DFT results

* Cs$_3$Sb$_2$I$_9$ (cesium antimony iodide) (P$\bar{3}$m1, #164), geometry optimized at the r²SCAN+rVV10 level: G0W0 from r2SCAN calculated band gap E$_g$ 2.38 eV; vs experimental value: band gap = 2.05 eV (layered perovskite)
* Ga(NO$_2$)(NO$_3$)$_4$ (I$\bar{4}$, #82), (321) face: r2SCAN+rVV10 (remark: may be polar) surface energy γ 0.28 J/m2
* SrBe$_2$B (C2/m, #12): r2SCAN+rVV10 theoretical density 3.04 g/cm³, E$_{compound}$ − E$_{competing}$ phases 312 meV atom⁻¹, E$_{coh}$ 3.88 eV per atom, DOS(E$_F$) 0.31 per eV per atom
* tetragonal ZnSnAs$_2$ (110) on cubic CsBr (110): r2SCAN+rVV10 interfacial work of separation 0.333 J/m2, shortest nearest-neighbour distance across the interface 2.92 Å, interface dipole potential step ΔV 2.02 eV
* Ni$_2$CuIn$_3$ (Cmmm, #65): HISS mean density of states in a window of roughly ±0.2 eV centred on E$_F$ 0.279 states/eV per atom
* Co$_3$Rh$_2$Se$_8$ (C2/m, #12): r²SCAN Fermi-level DOS projected onto Co 3d orbitals (per eV per Co atom) 0.40, Fermi-level DOS projected onto Rh 4d orbitals (per eV per Rh atom) 0.27, Fermi-level DOS projected onto Se 4p orbitals (per eV per Se atom) 0.29
* Tl$_3$SO$_4$F (P$\bar{4}$3m, #215): PBEsol lowest zone-centre optic mode frequency (negative when imaginary) -45.59 cm-1, average high-frequency dielectric constant 4.000, zero-frequency electronic refractive index (directional average) 2.000, refractive index difference n$_e$ − n$_o$ 0.000
* Au$_2$HfS$_3$ (Pm, #6): r2SCAN+rVV10 magnetization M 0.00 μB per atom
* Rb$_6$TcP$_4$ (P6$_3$mc, #186): r²SCAN mean combined spin moment of each Tc atom and the polarization it induces 0.75 Bohr magnetons
* Mo$_3$Se$_5$Te (Cm, #8): PET-OMAD-S (machine-learned potential) (remark: doubtful: it includes the strain energy of another functional's geometry) ΔE$_f$ -0.62 eV per atom
* MnCoZn$_2$ (I4/mmm, #139): r²SCAN maximum local magnetic moment 3.61 Bohr magnetons, magnitude of the spin polarisation of the Fermi-level density of states 10 %
* Ac$_2$H$_2$SeS (P$\bar{3}$m1, #164): HSE06 calculated E$_g$ (direct) 3.38 eV, calculated energy gap including spin-orbit interaction 3.23 eV, calculated smallest direct gap including spin–orbit coupling (SOC) 3.34 eV
* Y2(CO3)2(C2O4)·2H2O (Cmcm): r2SCAN+rVV10 Y 4d electron count per atom (filled states) 1.1, occupied Y 4d band center relative to the valence band maximum -3.45 eV, H 1s electron count per atom (filled states) 0.4, occupied H 1s band center relative to the valence band maximum -6.94 eV, C 2p electron count per atom (filled states) 1.6, occupied C 2p band center relative to the valence band maximum -5.72 eV
* Nb$_3$Sb (Pm$\bar{3}$n, #223), (100) face, top layer a half layer of Nb, then Nb$_2$Sb: r²SCAN half the trace of the surface stress tensor (tensile positive) 2.4 N/m
* C$_{15}$H$_{10}$O$_2$ (P$\bar{1}$, #2), 1.5 GPa: PET-OMAD-S+D3(BJ) (machine-learned potential) atomic volume 8.2 A^3/atom; vs experimental value: C15H10O2 (P-1) at ambient pressure: volume = 9.78 Å³/atom (296 K, diffraction)
* La$_8$ScMg$_2$ (C2/m, #12): r²SCAN mean Bader charge on lanthanum atoms 0.10 e, mean Bader charge on scandium atoms 0.15 e, mean Bader charge on magnesium atoms -0.47 e
* Pt$_2$Pd$_2$Sn, (100)-oriented film, film thickness ca. 9 Å, Miller indices {100} in the underlying tetragonal lattice, Ni substitution at the outermost Pd positions: PBEsol+DMFT largest screened d-shell local moment in the paramagnetic phase 0.840 Bohr magnetons, largest instantaneous d-shell magnetic moment 1.055 Bohr magnetons
* LiBeN (P21/c), N vacancy: r2SCAN with HSE06 band edges unpaired-electron count n$_{unp}$ at a net charge of +3 0.00, unpaired-electron count n$_{unp}$ at a net charge of +2 1, unpaired-electron count n$_{unp}$ at a net charge of +1 0.00, unpaired-electron count n$_{unp}$ at a net charge of 0 1, unpaired-electron count n$_{unp}$ at a net charge of -1 0.00
* CaPdCuZn (R3m, #160): r²SCAN ΔE$_f$ -0.41 eV per atom
* Ca$_3$Y$_3$Sn$_4$ (Amm2, #38): r²SCAN interband contribution to ε$_2$ at 0.5 eV 26, interband contribution to ε$_2$ at 0.75 eV 23, interband contribution to ε$_2$ at 1 eV 18, interband contribution to ε$_2$ at 1.25 eV 15, interband contribution to ε$_2$ at 1.5 eV 20, interband contribution to ε$_2$ at 2 eV 17
* Zn$_2$VN$_3$ (Cmc2$_1$, #36): r²SCAN energy separation ΔE to the next valence band 0.58 eV
* CoNi7Si8 (P-1): r²SCAN magnetization M 0.00 μB per atom
* CoGe (Pnma), (001) surface, ending in Ge over Co: r²SCAN surface energy γ 2.04 J/m2
* Ti$_2$CuGe (P4/mmm, #123), (001) plane strained biaxially by +1%, remaining dimensions unchanged: optB88-vdW (remark: doubtful: differences from other cells or methods may come from unequal k-meshes, smearings or other settings) lowest zone-centre optic mode frequency (negative when imaginary) 97.05 cm-1